DFT results

## FeAl6 in Cmcm
DFT-r2SCAN results
remark: without LO-TO splitting
highest Γ-point phonon frequency: 466 cm⁻¹

## CeN in Fm-3m
DFT-r2SCAN results
remark: without LO-TO splitting
highest Γ-point phonon frequency: 277 cm⁻¹

## RbLiCu2Br4 in I222
DFT-PBEsol results
remark: without LO-TO splitting
highest Γ-point phonon frequency: 308 cm⁻¹

## Ti6HfAl in P-6m2, (0001)-plane biaxial strain: +1%
DFT-HSE06 results
remark: without LO-TO splitting
highest Γ-point phonon frequency: 274 cm⁻¹

## Hg2SSe in P3m1
PET-MAD-S 1.6 (machine-learned potential) results
remark: without LO-TO splitting
highest Γ-point phonon frequency: 238 cm⁻¹

## Mg2SnSi2O8 in C2/m
SevenNet-0 (machine-learned potential) results
remark: without LO-TO splitting
highest Γ-point phonon frequency: 760 cm⁻¹

## C38H40Cl6N6O2S2 in P-1, under an applied pressure of 0.5 GPa
r2SCAN+D3(BJ) results
remark: without LO-TO splitting
highest Γ-point phonon frequency: 3197 cm⁻¹

## AlGaO2Cl2 in Pmm2
rVV10 results
remark: without LO-TO splitting
highest Γ-point phonon frequency: 738 cm⁻¹

## BaSr(SO4)2 in P-3m1
DFT-r2SCAN results
remark: has imaginary modes; without LO-TO splitting
highest Γ-point phonon frequency: 1189 cm⁻¹

## Ga2Te3 in Cc
r2SCAN+rVV10 results
remark: without LO-TO splitting
highest Γ-point phonon frequency: 235 cm⁻¹

## URhGa5 in P4/mmm, +2.4% [100] uniaxial strain, lateral dimensions fixed
DFT-PBEsol results
remark: without LO-TO splitting
highest Γ-point phonon frequency: 254 cm⁻¹

## InAlSb2 in R3m, +2% biaxial strain in the (0001) plane, other dimensions held
PET-OMAD-S (machine-learned potential) results
remark: without LO-TO splitting
highest Γ-point phonon frequency: 298 cm⁻¹

## NaAuSe in Cmcm
PET-MAD-S 1.6 (machine-learned potential) results
remark: without LO-TO splitting
highest Γ-point phonon frequency: 228 cm⁻¹

## SnPtS2Te2 in P2/m, -3.6% uniaxial deformation along [100]
HSE06+D3(BJ) results
remark: without LO-TO splitting
highest Γ-point phonon frequency: 322 cm⁻¹

## Eu5Si3H in I422
DFT-r2SCAN results
remark: without LO-TO splitting
highest Γ-point phonon frequency: 869 cm⁻¹

## BaSrHf2O6 in R3, under an applied pressure of 10 GPa
DFT-r2SCAN results
remark: without LO-TO splitting
highest Γ-point phonon frequency: 725 cm⁻¹

## Rb2AsCl5 in I4mm
DFT-r2SCAN results
remark: without LO-TO splitting
highest Γ-point phonon frequency: 383 cm⁻¹

## Na2SrMg(PO4)2 in C2/c
DFT-r2SCAN results
remark: without LO-TO splitting
highest Γ-point phonon frequency: 1176 cm⁻¹

## Ag2CO3 in P21/m, at 7.5 GPa
DFT-HSE06 results
remark: without LO-TO splitting
highest Γ-point phonon frequency: 1608 cm⁻¹

## Sr2NCl in R-3m
DFT-r2SCAN results
remark: without LO-TO splitting
highest Γ-point phonon frequency: 393 cm⁻¹

## Y6PdBr10 in P-1
r2SCAN+rVV10 results
remark: without LO-TO splitting
highest Γ-point phonon frequency: 222 cm⁻¹

## Si2GeSSe5 in P3m1
r2SCAN+rVV10 results
remark: without LO-TO splitting
highest Γ-point phonon frequency: 480 cm⁻¹

## WS2 in R-3m
GFN1-xTB (tight binding) results
remark: without LO-TO splitting
highest Γ-point phonon frequency: 398 cm⁻¹
expt.: WS2 (P63/mmc): highest zone-centre phonon = 438.3 cm⁻¹ (powder, 300 K, infrared reflectance)

## HfPd2In in P4/mmm, (001) biaxial strain, ε_∥ = +1.6%, ε_⊥ = 0
DFT-PBEsol results
remark: without LO-TO splitting
highest Γ-point phonon frequency: 159 cm⁻¹

## RbCo2Se3 in Cmcm
DFT-r2SCAN results
remark: without LO-TO splitting
highest Γ-point phonon frequency: 309 cm⁻¹

## Sr2SnO4 in Cmce
DFT-r2SCAN results
remark: without LO-TO splitting
highest Γ-point phonon frequency: 767 cm⁻¹

## CuNbO3 in P21/c
DFT-r2SCAN results
remark: without LO-TO splitting
highest Γ-point phonon frequency: 806 cm⁻¹

## TaPt2 in Cmcm, +1.5% shear, axes [001] and [100]
DFT-r2SCAN results
remark: without LO-TO splitting
highest Γ-point phonon frequency: 181 cm⁻¹

## LaCoPoO6 in P312
PET-MAD-S 1.6 (machine-learned potential) results
remark: without LO-TO splitting
highest Γ-point phonon frequency: 648 cm⁻¹

## BaIrNiCu in R3m, (0001)-plane biaxial strain: +0.8%
PET-OMat-S (machine-learned potential) results
remark: without LO-TO splitting
highest Γ-point phonon frequency: 220 cm⁻¹

## In2S3 in I41md
DFT-r2SCAN results
remark: without LO-TO splitting
highest Γ-point phonon frequency: 353 cm⁻¹
expt.: In2S3 (tetragonal defect spinel, I41/amd): highest zone-centre phonon = 367 cm⁻¹ (Raman scattering)

## GaAlSb2 in P-4m2
r2SCAN+rVV10 results
remark: without LO-TO splitting
highest Γ-point phonon frequency: 333 cm⁻¹